First-principles data

HSE06 with spin-orbit coupling predicts that AgBiP2S6 (R3) has a HSE06 spin splitting at the conduction band minimum of 448 meV, an E_g (HSE06+SOC) of 2.28 eV, a spin splitting at the top of the valence band with the HSE06 hybrid functional of 25 meV, a direct–fundamental bandgap difference ΔE_g in HSE06 with SOC of 0.26 eV and a valley splitting Δ_v of the valence band edge at the HSE06 level of 25 meV. In experiments on AgBiP2S6 (P-1), the band gap is 1.7 eV (powder, 295 K, diffuse reflectance).
HSE06 with spin-orbit coupling gives GaNH2 (P3m1, No. 156) a HSE06 spin splitting at the conduction band minimum of 0.000 meV, an E_g (HSE06+SOC) of 4.96 eV, a spin splitting at the top of the valence band with the HSE06 hybrid functional of 0.000 meV, a Rashba parameter at the conduction band minimum (HSE06) of 0.01 eV Å, a HSE06 Rashba coefficient α_R at the VBM of 0.00 eV Å and a direct–fundamental bandgap difference ΔE_g in HSE06 with SOC of 0.00 eV.